NiYC2 (Amm2, no. 38) by DFT (r2SCAN) (remark: metallic, and in good metals electrons carry most of the heat) → κ_el at room temperature from the Wiedemann–Franz relation 12 W/(m·K), K/G 1.59, longitudinal sound velocity 7.20 km/s, transverse acoustic velocity 4.21 km/s, average sound speed v_avg 4.67 km/s, Debye temperature (Θ_D) 605 K, minimum lattice thermal conductivity κ_min 1.6 W/(m·K) [expt.: NiYC2 (Cm): Debye temperature = 620 K (polycrystal, calorimetric, relaxation calorimetry)]
WTi2Si6 (C222, no. 21) by DFT (r2SCAN) (remark: metallic, and in good metals electrons carry most of the heat) → κ_el at room temperature from the Wiedemann–Franz relation 45 W/(m·K), K/G 1.18, longitudinal sound velocity 7.92 km/s, transverse acoustic velocity 5.00 km/s, average sound speed v_avg 5.50 km/s, Debye temperature (Θ_D) 685 K, minimum lattice thermal conductivity κ_min 1.7 W/(m·K)
Co2BaSi2 (I4/mmm, no. 139) by DFT (r2SCAN) (remark: metallic, and in good metals electrons carry most of the heat) → electronic thermal conductivity at room temperature from the Wiedemann–Franz law (PBEsol) 37 W/(m·K), K/G 1.46, longitudinal sound velocity 5.19 km/s, transverse acoustic velocity 3.11 km/s, average sound speed v_avg 3.44 km/s, Debye temperature (Θ_D) 386 K, minimum lattice thermal conductivity κ_min 0.90 W/(m·K)
NiSi (Pmmn), at 300 K by DFT (r2SCAN) (remark: metallic, and in good metals electrons carry most of the heat; the lattice part leaves out scattering by electrons, so may be too high) → κ_el at room temperature from the Wiedemann–Franz relation 76 W/(m·K), κ_L along a 13 W/(m·K), phonon thermal conductivity along b 14 W/(m·K), c-axis phonon thermal conductivity k_ph 18 W/(m·K)
NiTbSi2 (Cmcm, no. 63) by DFT (r2SCAN) (remark: metallic, and in good metals electrons carry most of the heat) → κ_el at room temperature from the Wiedemann–Franz relation 39 W/(m·K), K/G 1.79, longitudinal sound velocity 5.73 km/s, transverse acoustic velocity 3.24 km/s, average sound speed v_avg 3.61 km/s, Debye temperature (Θ_D) 424 K, minimum lattice thermal conductivity κ_min 1.1 W/(m·K)
Ti2TaPd (P4/mmm) by DFT (r2SCAN) (remark: metallic, and in good metals electrons carry most of the heat) → κ_el at room temperature from the Wiedemann–Franz relation 33 W/(m·K), K/G 4.09, longitudinal sound velocity 4.71 km/s, transverse acoustic velocity 2.02 km/s, average sound speed v_avg 2.29 km/s, Debye temperature (Θ_D) 268 K, minimum lattice thermal conductivity κ_min 0.76 W/(m·K)
Ti2N (P-31m, no. 162) by DFT (r2SCAN) (remark: metallic, and in good metals electrons carry most of the heat) → κ_el at room temperature from the Wiedemann–Franz relation 7.0 W/(m·K), K/G 2.05, longitudinal sound velocity 8.38 km/s, transverse acoustic velocity 4.56 km/s, average sound speed v_avg 5.08 km/s, Debye temperature (Θ_D) 658 K, minimum lattice thermal conductivity κ_min 1.8 W/(m·K)
Nb2Ta2C3 (C2/m, no. 12) by DFT (r2SCAN) (remark: metallic, and in good metals electrons carry most of the heat) → electronic thermal conductivity at room temperature from the Wiedemann–Franz law (PBEsol) 37 W/(m·K), K/G 1.70, longitudinal sound velocity 6.55 km/s, transverse acoustic velocity 3.76 km/s, average sound speed v_avg 4.17 km/s, Debye temperature (Θ_D) 536 K, minimum lattice thermal conductivity κ_min 1.5 W/(m·K)